DFT results

Compound, Symmetry, Case, observed, Theory, Result
Sn4SSe3, R-3m, -, -, r²SCAN, lattice constant a 4.220 Å; lattice constant c 41.30 Å; density 5.819 g/cm³; mean distance to the nearest neighbour 2.973 Å; shortest distance from Sn to its first shell of neighbours 2.925 Å; longest distance from Sn to its first shell of neighbours 3.003 Å
AuCuK2Cl6, I4/mmm, -, -, r²SCAN, lattice constant a 6.995 Å; lattice constant c 10.52 Å; density 3.559 g/cm³; mean distance to the nearest neighbour 2.542 Å
tetragonal WO3, P4/ncc, under biaxial strain of +1% in the (001) plane, "unstrained WO3 (P21/c): density 7.16 g/cm³ (specific gravity); unstrained WO3 (P4/ncc): a = 5.288, c = 7.863 Å (diffraction)", r²SCAN, lattice constant a 5.273 Å; lattice constant c 7.919 Å; density 6.995 g/cm³; longest distance from O to its first shell of neighbours 1.900 Å; strain normal to the (001) plane -0.353 %
Mo3S4Se2, Cm, -, -, HSE06+D3, lattice constant a 15.65 Å; lattice constant b 3.178 Å; lattice constant c 7.316 Å; density 5.738 g/cm³; mean distance to the nearest neighbour 2.408 Å; β of the conventional cell 114.0 °
AlBN2, P3m1, at 6 GPa, -, r²SCAN, lattice constant a 2.834 Å; lattice constant c 4.621 Å; density 3.399 g/cm³; mean distance to the nearest neighbour 1.632 Å; shortest distance from B to its first shell of neighbours 1.511 Å; longest distance from B to its first shell of neighbours 1.511 Å
MnSeTe, -, "sheet, parallel bilayer, Se-on-Mn stacking", -, r2SCAN+rVV10, lattice constant a 3.661 Å; mean distance to the nearest neighbour 2.561 Å; height between the outermost atoms 9.135 Å; spacing of the two layers' centres 6.138 Å
Ag5CsTe3, P4_2/mnm, -, "a = 14.672, c = 4.601 Å (diffraction)", PBE+D3, lattice constant a 14.520 Å; lattice constant c 4.516 Å
NiAu2Cr, I-4m2, -, -, GGA-PBEsol, lattice constant a 3.825 Å; lattice constant c 7.898 Å; density 14.51 g/cm³; mean distance to the nearest neighbour 2.704 Å; shortest distance from Au to its first shell of neighbours 2.704 Å; longest distance from Au to its first shell of neighbours 2.749 Å
trigonal Se, P3_121, +1.5% strain applied along the [1-100] axis, "unstrained Se (hexagonal chains, P3121): density 4.81 g/cm³ (298 K); unstrained Se (trigonal chain structure, P3121): a = 4.368, c = 4.958 Å (x-ray diffraction)", HSE06+D3, lattice constant a 4.618 Å; lattice constant c 4.895 Å; density 4.399 g/cm³; mean distance to the nearest neighbour 2.348 Å; shortest distance from Se to its first shell of neighbours 2.348 Å; longest distance from Se to its first shell of neighbours 2.348 Å
NiPd2RuGe2, P-4m2, +1% strain applied along the [001] axis, -, r²SCAN, lattice constant a 3.661 Å; lattice constant c 6.454 Å; density 9.942 g/cm³; mean distance to the nearest neighbour 2.436 Å; shortest distance from Ru to its first shell of neighbours 2.425 Å; longest distance from Ru to its first shell of neighbours 2.589 Å
VCs2I5Br, I4mm, -, -, r²SCAN, lattice constant a 8.364 Å; lattice constant c 10.83 Å; density 4.520 g/cm³; mean distance to the nearest neighbour 2.960 Å
Ga2ZnSe4, Cm, -, "Ga2ZnSe4 (defect chalcopyrite, I-4): density 5.21 g/cm³ (structure assignment uncertain)", rev-vdW-DF2, lattice constant a 6.727 Å; lattice constant b 3.891 Å; lattice constant c 12.87 Å; density 5.214 g/cm³; mean distance to the nearest neighbour 2.466 Å; mean distance from Se to its 3 nearest neighbours 2.517 Å